Simulation summary

compound  space group  lab value  functional  volume per atom [A^3/atom]
orthorhombic InCl (indium chloride)  Cmcm  InCl (P213): volume = 29.56 Å³/atom (diffraction)  rev-vdW-DF2  29.2
tetragonal IrRhAl$_{2}$ intermetallic  P4/mmm  -  GGA-PBEsol  13.2